Simulation summary

According to the RPA on formation and cohesion (on r²SCAN's orbitals), Ti2W3Ni (P4/mmm) has a formation energy E_f at the RPA level of -0.10 eV/atom and a RPA cohesive energy of 6.56 eV/atom.
At the the RPA on formation and cohesion (on r²SCAN's orbitals) level, rock-salt BaO (No. 225) shows a formation energy E_f at the RPA level of -2.81 eV/atom and a RPA cohesive energy of 4.93 eV/atom. Experiment gives it a formation enthalpy of -548 kJ/mol (quoted experimental value) and a cohesive energy of 983 kJ/mol, or 5.09 eV per atom (298 K, standard enthalpy of atomisation).